{"compound": "Ce1 Cl6 Rb2 Tl1", "space_group": "P2₁/c", "method": "r2SCAN+U", "site-projected magnetic moment of Ce [μ_B]": 0.99}
{"compound": "Cd2 F9 Hg1 Tl3", "space_group": "P3̄m1", "method": "r²SCAN", "convex hull distance ΔE_hull [meV/atom]": 28, "cohesion energy [eV per atom]": 3.19, "mass per unit volume [g/cm^3]": 7.61, "formation energy E_f calculated with spin–orbit coupling (SOC) [eV per atom]": -2.022}
{"compound": "a-Sn₂₃.₃In₁₂O₆₄.₇", "method": "r²SCAN", "remark": "a learned potential made the glass", "static dielectric constant": 15.632}
{"compound": "VBO4", "space_group": "I-4", "method": "r²SCAN", "calculated minimum direct band gap [eV]": 3.31}
{"compound": "Nb1 Ni1 Si1", "space_group": "I4/mmm", "system": "on the lattice of ZrNiSi", "method": "GGA-PBEsol", "ρλ figure of merit for c-axis transport [10⁻¹⁶ Ω m²]": 10.40}
{"compound": "Bi4Sb2S2Te7", "system": "Cd substituting for Bi (site 2 of 4) in a sheet, 25% Cd", "method": "rev-vdW-DF2", "calculated largest eigenvalue gap in the neighborhood of the Fermi level [eV]": 0.871, "calculated highest occupied to lowest unoccupied eigenvalue gap [eV]": 0.000}
{"compound": "Fm-3m LaSb(100) on P3121 Te(10-10)", "method": "r2SCAN+rVV10", "minimum distance across the interface d_min [Å]": 2.79, "interfacial dipole shift [eV]": -0.96}
{"compound": "NASICON-type NaTi₂(AsO₄)₃", "method": "r²SCAN", "O 2p PDOS per atom integrated over occupied states": 5.0, "DOS-weighted average of E − E_VBM over occupied O 2p states [eV]": -2.49}
{"compound": "Ag2 Au1 F6", "space_group": "P2₁/c", "method": "HSE", "largest unsigned sphere-projected magnetic moment among silver sites [μ_B]": 0.32, "largest unsigned sphere-projected magnetic moment among fluorine sites [μ_B]": 0.15}
{"compound": "Au3 Ge2 P4(100) slab", "space_group": "C2/c", "method": "r²SCAN", "surface energy [J m⁻²]": 0.77}
{"compound": "Bi₂Se₃(0001) [R3̄m]/YVO₄(100) [I4₁/amd] interface", "method": "r2SCAN+rVV10 with HSE06 band edges", "valence band offset ΔEv (positive if lower in YVO₄) [eV]": 2.70}
{"compound": "Au1 Cs1 Hg1 Te2", "space_group": "Cmme", "method": "HSE", "remark": "without LO-TO splitting", "top zone-centre optical mode [cm⁻¹]": 193}
{"compound": "Na2 S4 Si1 Zn1", "space_group": "I4̄", "method": "r²SCAN", "Si–S nearest-neighbor distance [Å]": 2.13, "Zn–S nearest-neighbor distance [Å]": 2.33, "Na–S nearest-neighbor distance [Å]": 2.72}
{"compound": "Cd2 F7 K3", "space_group": "I4/mmm", "system": "on the lattice of K3Zn2F7", "method": "r²SCAN", "remark": "doubtful: two programs disagree under PBEsol", "calculated band-gap energy [eV]": 4.08}
{"compound": "Br1 Eu2 O2", "space_group": "C2/m", "method": "r²SCAN", "Eu 5d PDOS per atom integrated over occupied states": 1.1, "DOS-weighted average of E − EF over occupied Eu 5d states [eV]": -4.03, "Eu 4f PDOS per atom integrated over occupied states": 6.5, "DOS-weighted average of E − EF over occupied Eu 4f states [eV]": -0.66, "O 2p PDOS per atom integrated over occupied states": 4.8, "DOS-weighted average of E − EF over occupied O 2p states [eV]": -3.52}
{"compound": "VBiO5", "space_group": "C2/c", "method": "PET-OMAD-S (machine-learned potential)", "lowest Γ-point phonon frequency excluding acoustic modes (imaginary reported as negative) [cm⁻¹]": 40.23}
{"compound": "Mg4 S5 Se3 Zn4", "space_group": "P3m1", "method": "GGA-PBEsol", "hole effective mass mh* harmonically averaged over directions [m₀]": 0.449, "shear modulus (VRH average) [GPa]": 21.18, "VRH Young's modulus [GPa]": 56.99, "elastic stiffness coefficient c11 [GPa]": 93.50, "elastic stiffness coefficient c12 [GPa]": 47.80}
{"compound": "Ce1 O8 U3", "space_group": "Cmmm", "method": "r2SCAN+U", "magnetic moment [μ_B/atom]": 0.50}
{"compound": "ScSe/β-Ga₂O₃(001)", "method": "r²SCAN", "areal energy density of the interface [J m⁻²]": -3.16}
{"compound": "MnCrVSe4", "space_group": "Cm", "system": "at 300 K", "method": "r²SCAN", "frequency at which the normalised accumulated lattice thermal conductivity for 100 nm crystallites reaches 50% [cm⁻¹]": 65, "frequency at which the normalised accumulated lattice thermal conductivity for 100 nm crystallites reaches 90% [cm⁻¹]": 130}
{"compound": "famatinite Cu₃SbS₄", "space_group": "I4̄2m", "method": "r2SCAN with spin–orbit coupling", "remark": "The undoped crystal's own electrons and holes change the coefficient by 10 μV/K or more up to 10²¹ per cm³ at 300 K, up to 10²¹ at 600 K and up to 10²¹ at 900 K, and the second set's often at heavier doping and lower temperature too. Those values hang on the overlap, and on giving electrons and holes the same relaxation time. r2SCAN can close a real gap. HSE06 gives these bands a gap of 0.43 eV", "undoped Seebeck coefficient at 300 K [μV K⁻¹]": 32, "undoped Seebeck coefficient at 600 K [μV K⁻¹]": 41, "undoped Seebeck coefficient at 900 K [μV K⁻¹]": 48}
{"compound": "Cd2 Cs2 O3", "space_group": "P2₁/m", "method": "G0W0 with spin-orbit coupling", "calculated band-gap energy [eV]": 2.59}
{"compound": "Cu1 Mn2 Ni1", "space_group": "I4/mmm", "system": "double counting: fixed, bands: r2scan, kelvin: 600", "method": "r2SCAN+DMFT at 600 K with a fixed double counting, paramagnetic", "band gap of the paramagnetic state from DMFT [eV]": 0.0, "largest dynamically screened local magnetic moment along a single axis in the paramagnetic phase (DMFT) [μ_B]": 3.12, "largest single-axis instantaneous local moment from dynamical mean-field theory [μ_B]": 3.38}
{"compound": "Al1 Ge1 H1 Pr1", "space_group": "P4/nmm", "method": "r²SCAN", "remark": "4f moments left out", "magnetic moment [μ_B/atom]": 0.00}
{"compound": "CdAl2SeTe3", "space_group": "P1", "method": "r²SCAN", "bulk elastic modulus [GPa]": 32}
{"compound": "CmWN₃", "space_group": "Ama2", "method": "r²SCAN", "W–N nearest-neighbor distance [Å]": 1.80, "dNN(Cm–N) [Å]": 2.34}
{"compound": "K3 Pu2 S6 Zr1", "space_group": "C2/m", "method": "r2SCAN+rVV10", "Zr–S nearest-neighbor distance [Å]": 2.63, "Pu–S nearest-neighbor distance [Å]": 2.80, "K–S nearest-neighbor distance [Å]": 3.11}
{"compound": "C2 Fe1 Pu1", "space_group": "P4/nmm", "method": "r²SCAN", "L*": 77, "a* (CIELAB colour)": 1, "b*": 5, "metric chroma C*ab": 5}
{"compound": "Cu1 Na1 O2", "space_group": "C2/m", "method": "r²SCAN", "atomic volume [Å³/atom]": 11.4, "experimental value": "volume = 11.45 Å³/atom (diffraction)"}
{"compound": "Au2 Ca1 In1", "space_group": "Fm3̄m", "method": "r²SCAN", "plasma frequency ωp [eV]": 6.97, "square root of the mean-square Fermi velocity [×10⁵ m/s]": 10.6, "resistivity–mean free path product (ρλ) [×10⁻¹⁶ Ω m²]": 11.1}
{"compound": "O5 Ti2 Tl2", "space_group": "C2/m", "method": "r²SCAN", "Ti–O nearest-neighbor distance [Å]": 1.75, "Tl–O nearest-neighbor distance [Å]": 2.67}
{"compound": "Al3 In1 N4(101̄) slab", "space_group": "Cm", "system": "top layer N, then 2 Al, N and InAlN₂ and, on the other side, top layer InAlN₂, then N", "method": "r²SCAN", "averaged surface energy E_surf [J m⁻²]": 1.89, "position of filled surface states above the valence band edge [eV]": 0.89, "empty surface state depth below EC [eV]": 1.13, "half the trace of the mean surface stress tensor (tensile positive) [N/m]": -0.9}